DFT results

HfSiS(001) deposited on LaOCl(001) by r2SCAN+rVV10 => shortest nearest-neighbour distance across the interface 3.28 Å, interface dipole barrier 0.0253 eV
PtPdS4 (space group P21/c) by HSE06 hybrid DFT => calculated max. energy gap near E_F 1.323 eV, calculated electronic gap between occupied and empty levels 1.323 eV
C14H10CuN2O8 (space group P-1, #2) by r2SCAN+rVV10 => net spin moment 0.03 μ_B/atom
CuFe2O4 (space group P4122) by r2SCAN + SOC => μ₀M_spin 0.16 T [experimental value: CuFe2O4 (phase not stated): saturation magnetisation = 0.17 T (saturation)]
PtPd2Y (space group P4/mmm, #123) by r2SCAN meta-GGA => unscreened free-electron (Drude) plasma energy 5.01 eV, lowest principal unscreened plasma frequency 4.70 eV, lowest plasmon excitation energy 8.54 eV, solar absorptance α_s (opaque) 48 %, T_vis of a 10 nm film 15 %, spectral width of the hyperbolic regime 0.00 eV
ordered Sn0.2Ge0.1Si0.7 (space group R3m, #160) by DFT (PBEsol) => lattice parameter along the a axis 4.008 Å, length of lattice vector c 49.31 Å, D_calc 3.679 g cm⁻³, mean distance to the closest neighbouring atom 2.407 Å
CuNi7 (space group Fm-3m, #225) by r2SCAN meta-GGA => D_calc 9.286 g cm⁻³, mean distance to the closest neighbouring atom 2.466 Å, lattice parameter along the a axis 6.975 Å, ⟨d⟩ from the Cu site to its 12 NNs 2.466 Å
CaRb2P2O6 (space group R-3m, #166) by r2SCAN shifted to the HSE06 gap => n_o(589 nm) 1.67, index of refraction along c at a wavelength of 589 nm 1.66
Sn2CrBa3O9 (space group C2/m, #12) by r2SCAN+U shifted to the HSE06 gap => RI at 589 nm (vibration direction 34° from a) 2.10, n(589 nm) at 34° from c 2.25, b-axis refractive index at 589 nm 2.28
AgCrSe2 (space group R3m) by r2SCAN+rVV10 => B_0 75 GPa [experimental value: bulk modulus = 57.8 GPa (roughly, at room temperature, from ultrasonic speeds of sound)]
Pd3Mg2La3 (space group P63/mcm, #193) by r2SCAN meta-GGA => absorption cross section per particle volume (C_abs/V) for a small sphere immersed in water, 400 to 700 nm 23 μm²/μm³, absorption cross section per particle volume (C_abs/V) for a small sphere immersed in water, 700 to 1350 nm 5.9 μm²/μm³
K4(H2P2O7)2·H2O (space group C2/c, #15), Na_K defect, 8f (0.22, 0.41, 0.37), growth conditions giving the lowest defect formation energy by r2SCAN with HSE06 band edges => E_form at the VBM (q = 0) 0.10 eV
GaScSr2Se5 (space group Cmc21, #36), at a temperature of 600 K by r2SCAN+rVV10 => median group velocity of heat-carrying phonons along the direction of highest thermal conductivity 1.4 km s⁻¹, median τ_ph (heat carriers, highest-κ direction) 3.2 ps
gallium selenide (space group Pnnm, #58) by HSE06 hybrid DFT (remark: doubtful: it includes the strain energy of another functional's geometry) => E_f -0.60 eV/atom [experimental value: GaSe (phase not stated): formation enthalpy = -146.4 kJ/mol (298 K)]
Ga6MgY (space group P4/mmm, #123) by r2SCAN meta-GGA => Fermi-level DOS projected onto Y 4d orbitals (per eV per Y atom) 0.59, Fermi-level DOS projected onto Ga 4s orbitals (per eV per Ga atom) 0.13, Fermi-level DOS projected onto Ga 4p orbitals (per eV per Ga atom) 0.32
Bi4Au3Sm3 (space group I-43d, #220), v_Au defect by HSE06 hybrid DFT (remark: 4f levels left out) => E(0/-) - E_VBM 0.00 eV, E_CBM - E(0/-) 0.77 eV
MnAgOTe (space group P4/nmm, #129) by r2SCAN meta-GGA => V_zz at the O nucleus -5.66 ×10²¹ V/m², EFG asymmetry (O) 0.00, O quadrupolar coupling constant C_Q (absolute value) 3.50 MHz, highest NQR transition frequency for O 1.05 MHz, V_zz at the Te nucleus -24.8 ×10²¹ V/m², EFG asymmetry (Te) 0.00
In2Hf6N (space group P-3m1, #164), (02-21) surface plane by r2SCAN meta-GGA => surface energy per unit area 1.72 J m⁻²
Si2Se, sheet by DFT-LDA => electron affinity χ 4.62 eV
Ca2SrGe6 (space group P6/mmm, #191) by r2SCAN meta-GGA => bulk resistivity times mean free path along the axis where the product is largest 25.7 ×10⁻¹⁶ Ω m²
ordered AuSeBr0.25Cl0.75 (space group P1, #1) by r2SCAN+D3(BJ) => D_calc 6.700 g cm⁻³, mean distance to the closest neighbouring atom 2.367 Å, lattice parameter along the a axis 6.029 Å, lattice parameter b 7.249 Å, length of lattice vector c 7.779 Å, mean nearest-neighbour distance of Cl 2.314 Å
SnMo5 (space group Cmmm, #65), cell parameters taken from Ta5Sn by DFT (PBEsol) => DOS within ~0.2 eV of E_F 1.074 states/eV per atom, unscreened plasma energy averaged over polarisation directions 3.971 eV, orientation-averaged ρλ product 10.44 10⁻¹⁶ Ω m²
CaSeBr (space group C2/m) by r2SCAN+rVV10 => splitting of the top two valence bands 0.37 eV
InCo6Fe5 (space group C2/m, #12) by r2SCAN meta-GGA => average volume per atom 12.0 A^3/atom